Formula & Symmetry & System & Method & Remark & Result & measured \\
\hline
hexagonal Zn4Mg6Ba & P-6m2 & - & r²SCAN & - & volume 21.7 Å³ per atom & - \\
orthorhombic PtCa4 & Cmce & - & r²SCAN+rVV10 & - & states at the Fermi level 0.60 per eV per atom & - \\
AgCdInS3 & Cm & F on S's site, site 2a at 0.5 0 0.25, in the growth that favours it most & r²SCAN+rVV10 with HSE06 band edges & - & formation energy with Fermi level at valence band top (charge +1) 0.35 eV; formation energy with Fermi level at valence band top (charge 0) 1.58 eV; formation energy with Fermi level at valence band top (charge -1) 3.02 eV & - \\
orthorhombic Zn2MgS3 & Imm2 & at 300 K & r²SCAN & - & lattice thermal conductivity (a) 19 W/(m K); lattice thermal conductivity (b) 16 W/(m K); lattice thermal conductivity (c) 17 W/(m K) & - \\
cubic Cd8PtCu3 & Pm-3m & - & PET-OMAD-S (machine-learned potential) & - & volume 20.0 Å³ per atom & - \\
orthorhombic ordered Hg0.5Cd0.5Te & Pmn21 & Cd vacancy (VCd), in the growth that favours it most & r²SCAN+rVV10 with HSE06 band edges & - & formation energy with Fermi level in mid gap 1.09 eV & - \\
rhombohedral Y4Pb2N3 & R-3m & - & r²SCAN & - & energy of formation -1.38 eV per atom & - \\
orthorhombic In4Ni2MgCa & Amm2 & (010) slab, 8.4 Å film & GGA-PBEsol & - & surface energy 1.10 J/m² & - \\
orthorhombic HfSe2 & Pbca & - & optB88-vdW & doubtful: it includes the strain energy of another functional's geometry & energy of formation -1.23 eV per atom & - \\
wurtzite BeSe & - & Li interstitial (Li_i) & r²SCAN with HSE06 band edges & - & transition level above valence band (+1/0) 4.03 eV; transition level below conduction band (+1/0) 0.10 eV & - \\
rhombohedral TbKS2 & R-3m & holes & HSE & - & Seebeck coefficient at 300 K (doping 1e+18 per cm³) 559 μV/K; Seebeck coefficient at 300 K (doping 1e+19 per cm³) 362 μV/K; Seebeck coefficient at 300 K (doping 1e+20 per cm³) 178 μV/K; Seebeck coefficient at 300 K (doping 1e+21 per cm³) 43 μV/K & - \\
IrS2 & Pnma & - & vdW-DF3-opt2 & - & lattice constant a 19.905 Å; lattice constant b 3.590 Å; lattice constant c 5.649 Å & a = 19.791, b = 3.567, c = 5.624 Å (diffraction, on the paper's own axes) \\